Formula; Case; Theory; Volume [Å³/atom]; observed
alpha-lithium oxide; +4.5% [001] uniaxial strain; rigid-ion Morse (force field); 8.3; unstrained Li2O (Fm-3m): volume = 8.19 Å³/atom (diffraction)